crystal	space group	system	functional	remark	result	measured
SrS3 (101) surface	P-421m	S-terminated, with Sr beneath, from the bulk band edges	DFT-r2SCAN	-	surface electron affinity 3.08 eV	-
Hf2S3Se	Pm	-1.5% biaxial strain in the (100) plane	PET-MAD-S 1.6+D3(BJ) (machine-learned potential)	-	lowest optical phonon at the zone centre (negative if imaginary) 62.38 cm⁻¹	-
Ni3S2	R32	-	DFT-r2SCAN	-	volume 13.2 Å³ per atom	volume 13.50 Å³/atom (diffraction)
InTm2Na3Se6	C2/m	point defect Tm_Na, Wyckoff position 4g (0, 0.33, 0), chemical potential limit giving the lowest defect formation energy	r2SCAN+rVV10 with HSE06 band edges	further charges may be stable	formation energy with Fermi level at valence band top (charge +2) -2.06 eV; formation energy with Fermi level at valence band top (charge +1) -0.02 eV; formation energy with Fermi level at valence band top (charge 0) 2.14 eV	-
WP	P63/mmc	relaxed from the NiAs structure type	DFT-PBEsol	-	computed band gap 0.00 eV	WP (B31, Pnma): band gap 0 eV (a metal, no gap)
Cu6Mg3Zn4Al4Se16	P1	-	DFT-r2SCAN	-	net magnetic moment 0.00 μB per atom	-
HfSc3N4	Cmmm	-	DFT-PBEsol	-	lowest optical phonon at the zone centre (negative if imaginary) 165.6 cm⁻¹; electron-phonon coupling constant λ 0.262; electrons' mean free path at 300 K 17.55 nm	-
Y3ScCu4	P4/mmm	on the lattice of Y3ScIr4	r2SCAN+SOC	-	density of states within about 0.2 eV of the Fermi level 0.573 states/eV per atom	-
Sn2CaSrO6	P4/mmm	-	DFT (LDA)	-	computed band gap 1.43 eV	-
NaBa4CuO4(CO3)2	I-42m	-	DFT-r2SCAN	-	mean phonon frequency (Na) 249 cm-1; mean phonon frequency (Ba) 103 cm-1; mean phonon frequency (Cu) 285 cm-1; mean phonon frequency (C) 994 cm-1; mean phonon frequency (O) 427 cm-1	-
AgTh3C	Cmcm	-	DFT-r2SCAN	-	interband ε2 (0.5 eV) 77; interband ε2 (0.75 eV) 59; interband ε2 (1 eV) 50; interband ε2 (1.25 eV) 42; interband ε2 (1.5 eV) 35; interband ε2 (2 eV) 20	-
a-O-Zn-Sn (20 at.% Zn and 20 at.% Sn, balance O)	-	point defect C_O	DFT-HSE06	this method failed its lab check; a learned potential made the glass; only 3 of 6 sites gave a value	standard deviation over sites of the transition level above valence band (+1/0) 0.14 eV	-
HgMgGeTe4	I-4	-	DFT-HSE06	-	computed least direct gap 1.39 eV	-
FeMn2Se4	C2/m	-	DFT-r2SCAN	-	net magnetic moment 0.57 μB per atom	-
AgK3Rb2Br6	C2/m	-	r2SCAN+rVV10	-	energy above hull 46 meV/atom; cohesive energy 3.06 eV/atom; density 3.51 g/cm³	-
InNi3	P63/mmc	under uniaxial strain of -0.8% in the [0001] direction	HSEsol	-	density of states within about 0.2 eV of the Fermi level 0.378 states/eV per atom; spin polarisation near the Fermi level -29.13 %; largest spin moment on one atom 0.626 μB	-
LaY2MgAu4	R-3m	-	DFT-r2SCAN	-	reflectance (450 nm) 43 %; reflectance (550 nm) 62 %; reflectance (633 nm) 69 %; reflectance (650 nm) 70 %	-
tetragonal ZrO2	-	-	PET-MAD-S 1.6 (machine-learned potential)	-	volume 11.3 Å³ per atom	volume 11.13 Å³/atom (diffraction)
RbCr(C2O4)2·2H2O	C2/m	-	r2SCAN+U	-	vibrational free energy (50 K) 147 meV/atom; vibrational free energy (100 K) 145 meV/atom; vibrational free energy (200 K) 136 meV/atom; vibrational free energy (298 K) 123 meV/atom; vibrational free energy (600 K) 54 meV/atom; vibrational free energy (1000 K) -82 meV/atom	-
GaAl3BP5	Cm	under uniaxial strain of -2% in the [001] direction	DFT-HSE06	-	computed band gap 1.65 eV	-
Ga9Mn2Ba	P6/mmm	-	DFT-r2SCAN	-	wavelength (dip in reflectance) 570 nm; reflectance (dip in reflectance) 56 %	-
CaBaPBr	R3m	-	r2SCAN+rVV10 shifted to the HSE06 gap	-	refractive index at long wavelengths 2.32; electronic permittivity 5.37; refractive index at 589 nm 2.64; birefringence at long wavelengths 0.029; birefringence at 589 nm 0.122; onset of direct absorption at 1 per μm 2.23 eV	-
Pt2SrO6	P-31m	calculated at 600 K	DFT-r2SCAN	metallic, and in good metals electrons carry most of the heat; the lattice part leaves out scattering by electrons, so may be too high	lattice thermal conductivity 3.5 W/(m K); isotopically pure lattice thermal conductivity 3.5 W/(m K); lattice thermal conductivity in 100 nm grains 2.9 W/(m K); lattice thermal diffusivity 1.3 mm²/s; isochoric heat capacity 2.72 MJ/(m³ K); heat capacity weighted anharmonic linewidth percent of frequency 2.8	-
CuV2Si	P4/mmm	-	DFT-PBEsol	-	resistivity times mean free path, ρλ (in the basal plane) 8.993 10⁻¹⁶ Ω m²; Poisson's ratio (Hill average) 0.382	-